First-principles data

PBE0-1/3 predicts that NaCuSe (space group P6$_3$/mmc) has a volume per atom of 20.1 Å³/atom. Measurements on NaCuSe (P4/nmm) find a volume of 19.11 Å³/atom (diffraction). MACE-MPA-0 (machine-learned potential) predicts that Mg$_3$Hg$_4$S$_5$Se$_2$ (space group R3m) has a volume per atom of 26.6 Å³/atom. PET-OMat-S (machine-learned potential) gives germanium carbide (space group P-6m2) a volume per atom of 11.4 Å³/atom. r2SCAN gives Li$_3$BiO$_4$ (space group Pnma) a volume per atom of 12.3 Å³/atom. r2SCAN predicts that La$_2$Ni$_6$ZnGe (space group C2/m) has a volume per atom of 16.7 Å³/atom. r2SCAN predicts that Tm$_2$OsB$_6$ (space group Pbam) has a volume per atom of 10.3 Å³/atom. r²SCAN+rVV10 predicts that BiNi2Te3 (space group R-3m) has a volume per atom of 23.9 Å³/atom. r2SCAN gives VNi3 (space group Pmmn) a volume per atom of 10.9 Å³/atom. Experimentally, VNi3 (I4/mmm) has a volume of 11.31 Å³/atom (diffraction). PBEsol gives AuAlZn (space group P4/mmm) (superlattice, 4/4 stacking) a volume per atom of 17.9 Å³/atom. r2SCAN predicts that TlPuTeO$_6$ (space group C2/m) has a volume per atom of 17.0 Å³/atom. PBEsol predicts that Mg$_5$HgO$_6$ (space group C2/m) has a volume per atom of 10.3 Å³/atom. r2SCAN gives ScCrC2 (space group P4/nmm) a volume per atom of 10.4 Å³/atom. rev-vdW-DF2 gives sulfur (space group P3$_2$21) a volume per atom of 23.6 Å³/atom. Measurements on S (Fddd) find a volume of 25.76 Å³/atom (298 K, diffraction). PBEsol gives LaCr$_2$Si$_2$ (space group I4/mmm) a volume per atom of 17.2 Å³/atom. r2SCAN gives TiV$_3$C$_4$ (space group R-3m) a volume per atom of 9.2 Å³/atom. r²SCAN+rVV10 gives BaTiSe3 (space group C2221) a volume per atom of 25.8 Å³/atom. r²SCANh gives NaTiOF$_3$ (space group Ama2) a volume per atom of 13.2 Å³/atom. r2SCAN gives NiAu7 (space group Fm-3m) a volume per atom of 16.7 Å³/atom. SevenNet-0 (machine-learned potential) predicts that CsGaCl$_3$ (space group Fm-3m) has a volume per atom of 29.8 Å³/atom. OFR2 gives V$_2$MoN$_3$ (space group R32) a volume per atom of 9.0 Å³/atom. r2SCAN gives thallium(I) phosphate (space group P6$_3$) a volume per atom of 20.0 Å³/atom. r2SCAN predicts that Gd$_3$GaO$_6$ (space group Cm) has a volume per atom of 15.0 Å³/atom. As measured, Gd3GaO6 (Cmc21) has a volume of 13.89 Å³/atom (diffraction). GFN1-xTB (tight binding) predicts that Sn$_2$Si (space group C2/m) has a volume per atom of 28.9 Å³/atom. r2SCAN predicts that In4N3P (space group Pm) has a volume per atom of 17.8 Å³/atom. PBEsol gives pyrite-type lead dioxide (uniaxial [111] strain of +1%) a volume per atom of 12.9 Å³/atom. In the lab, unstrained PbO2 (P42/mnm) shows a volume of 13.88 Å³/atom (diffraction). r2SCAN predicts that BaSrOs$_2$Ir$_2$B$_4$ (space group P-4m2) has a volume per atom of 17.5 Å³/atom. r2SCAN predicts that TiCoAl (space group I4mm) (uniaxial [001] strain of -1.5%) has a volume per atom of 13.4 Å³/atom. r²SCAN+rVV10 gives Cs$_3$HgCl$_5$ (space group Pnma) a volume per atom of 34.8 Å³/atom. Stillinger-Weber (force field) gives Cd4SSeTe2 (space group P3m1) a volume per atom of 29.9 Å³/atom. r2SCAN gives Ti$_2$In$_2$N (space group R-3m) a volume per atom of 16.5 Å³/atom. HSE06 predicts that scheelite-type lutetium orthovanadate (space group I4$_1$/a) has a volume per atom of 11.5 Å³/atom. In experiments on LuVO4 (I41/amd), the volume is 12.80 Å³/atom (298 K, diffraction). r²SCAN+rVV10 predicts that GdHI$_2$ (space group P6$_3$/mmc) has a volume per atom of 27.2 Å³/atom.